Task: give the experimental result for Rb (Im-3m, 295 K).
Answer: linear thermal expansion coefficient 90 10⁻⁶/K